First-principles data

## ReB2-type RuB2 [P63/mmc], temperature: 300
self-consistent phonons (a learned potential corrected by r2SCAN, on DFT's structure as the potential relaxed it when warm) results
lowest static phonon frequency in the supercell at 300 K (SCPH, r2SCAN-corrected potential): 110 cm^-1
static frequency of the softest cell-doubling mode at 300 K (SCPH, r2SCAN-corrected potential): 110 cm^-1
lowest static optical phonon frequency at Γ (SCPH, r²SCAN-corrected potential, 300 K): 173 cm^-1
anharmonicity score σ^A with quantum zero-point fluctuations at 300 K from SCPH using an r2SCAN-corrected machine-learned potential: 0.18
equilibrium volume at 300 K (SCPH, r2SCAN-corrected MLIP): 8.95 Å³/atom
vibrational free energy F_vib at T = 300 K (SCPH, r²SCAN-corrected ML potential): 72.7 meV atom⁻¹
observed: RuB2 (Pmmn): volume 8.97 Å³/atom (diffraction)

## rhombohedral Tl2ReTcS4 [R-3, rhombohedral], temperature: 300
self-consistent phonons (a learned potential corrected by r2SCAN+rVV10, on DFT's structure as the potential relaxed it when warm) results
lowest static phonon frequency in the supercell at 300 K (SCPH, r2SCAN-corrected potential): 13 cm^-1
static frequency of the softest cell-doubling mode at 300 K (SCPH, r2SCAN-corrected potential): 13 cm^-1
lowest static optical phonon frequency at Γ (SCPH, r²SCAN-corrected potential, 300 K): 14 cm^-1
SCPH anharmonicity parameter σ at T = 300 K with an interatomic potential corrected to the r2SCAN+rVV10 level: 0.18
equilibrium volume at 300 K (SCPH, r2SCAN-corrected MLIP): 23.01 Å³/atom
vibrational free energy F_vib at T = 300 K (SCPH, r²SCAN-corrected ML potential): -22.6 meV atom⁻¹

## monoclinic Rb2PO3 [C2/m, monoclinic], temperature: 300
self-consistent phonons (a learned potential corrected by r2SCAN+rVV10, on DFT's structure as the potential relaxed it when warm) results
lowest static phonon frequency in the supercell at 300 K (SCPH, r2SCAN-corrected potential): 26 cm^-1
static frequency of the softest cell-doubling mode at 300 K (SCPH, r2SCAN-corrected potential): 35 cm^-1
lowest static optical phonon frequency at Γ (SCPH, r²SCAN-corrected potential, 300 K): 46 cm^-1
anharmonicity score σ^A with quantum zero-point fluctuations at 300 K from SCPH using an r2SCAN-corrected machine-learned potential: 0.22
equilibrium volume at 300 K (SCPH, r2SCAN-corrected MLIP): 19.99 Å³/atom
vibrational free energy F_vib at T = 300 K (SCPH, r²SCAN-corrected ML potential): 19.2 meV atom⁻¹

## tetragonal HgAl2SiAs4 [I-4, tetragonal], temperature: 300
self-consistent phonons (a learned potential corrected by r2SCAN+rVV10, on DFT's structure as the potential relaxed it when warm) results
lowest static phonon frequency in the supercell at 300 K (SCPH, r2SCAN-corrected potential): 32 cm^-1
static frequency of the softest cell-doubling mode at 300 K (SCPH, r2SCAN-corrected potential): 35 cm^-1
lowest static optical phonon frequency at Γ (SCPH, r²SCAN-corrected potential, 300 K): 51 cm^-1
static frequency of the softest zone-centre optic mode, when that mode is polar, from SCPH at 300 K using an r²SCAN-corrected interatomic potential: 51 cm^-1
SCPH anharmonicity parameter σ at T = 300 K with an interatomic potential corrected to the r2SCAN+rVV10 level: 0.20
equilibrium volume at 300 K (SCPH, r2SCAN-corrected MLIP): 23.34 Å³/atom